DFT results

[r2SCAN + spin-orbit coupling] monoclinic Cu3PSe3S (Cm, #8) (remark: The undoped crystal's own electrons and holes change the coefficient by 10 μV/K or more up to 10¹⁹ per cm³ at 600 K and up to 10²⁰ at 900 K, and the second set's often at heavier doping and lower temperature too. Those values, of which some even have their sign reversed, hang on the gap, and on giving electrons and holes the same relaxation time. r2SCAN usually makes a gap too narrow. HSE06 gives these bands a gap of 1.10 eV): undoped Seebeck coefficient (third, 300 K) = -335 μV/K, undoped Seebeck coefficient (third, 600 K) = -99 μV/K, undoped Seebeck coefficient (third, 900 K) = 13 μV/K
[r2SCAN with HSE06 band edges] tetragonal BeCu2SiS4 (I-42m, #121), Cr at the Cu position (remark: further charges may be stable): transition level above valence band (+2/+1) = 0.06 eV, transition level below conduction band (+2/+1) = 2.65 eV, transition level above valence band (+1/0) = 0.98 eV, transition level below conduction band (+1/0) = 1.73 eV, transition level above valence band (0/-2) = 2.55 eV, transition level below conduction band (0/-2) = 0.16 eV
[PBEsol] cubic CuNi2Sb (Fm-3m, #225): energy of formation = -0.12 eV per atom
[r2SCAN, corrected for spin-orbit coupling] KTaO3 (Pm-3m): calculated least direct gap = 3.06 eV [measured: smallest direct gap = 4.35 eV (single crystal, spectroscopic ellipsometry)]
[r2SCAN] Hf2S (P63/mmc): interband ε2 (3 eV) = 11, interband ε2 (5 eV) = 9.6
[r2SCAN] La2PdPtO6 (C2/m): hole mass (at 5° from c) = 1.2 m_e, hole mass (along b) = 2.0 m_e, hole mass (at 5° from the normal to the bc plane) = 2.3 m_e
[r2SCAN] tetragonal AlMn6Si (P4/mmm, #123): plasma frequency = 3.25 eV, rms Fermi velocity = 3.03 ×10⁵ m/s, resistivity times mean free path = 15.6 ×10⁻¹⁶ Ω m², lowest plasma frequency = 3.13 eV, highest plasma frequency = 3.30 eV, resistivity times mean free path along best axis = 14.0 ×10⁻¹⁶ Ω m²
[r2SCAN+rVV10] Nd2(XeF2)5(AsF6)6 (C2/m): electrons per atom (filled shells, Nd 5d) = 0.9, band centre from the valence band top (filled shells, Nd 5d) = -4.11 eV, electrons per atom (filled shells, As 4s) = 0.6, band centre from the valence band top (filled shells, As 4s) = -9.41 eV, electrons per atom (filled shells, As 4p) = 0.9, band centre from the valence band top (filled shells, As 4p) = -5.65 eV
[r2SCAN+rVV10 shifted to the HSE06 gap] orthorhombic Sn4CaSe5 (Immm, #71): refractive index at 589 nm (along a) = 4.54, refractive index at 589 nm (along b) = 4.88, refractive index at 589 nm (along c) = 5.12
[r2SCAN+rVV10] monoclinic C11H9N5O (P21, #4): hole mass (at 2° from c) = 1.2 m_e, hole mass (at 2° from the normal to the bc plane) = 4.0 m_e
[Stillinger-Weber (force field)] rhombohedral Zn4CdSe2Te3 (R3m, #160), uniaxial strain ∥ [1-100]: +2%, transverse dimensions constant: lowest optical phonon at the zone centre (negative if imaginary) = 32.67 cm⁻¹
[HSE06+BSE] trigonal lithium hexafluorogermanate (Li2GeF6) (P-31m, #162): binding energy of the lowest direct exciton = 2.783 eV, energy of the lowest bright exciton = 6.524 eV, refractive index at 589 nm with excitons = 1.514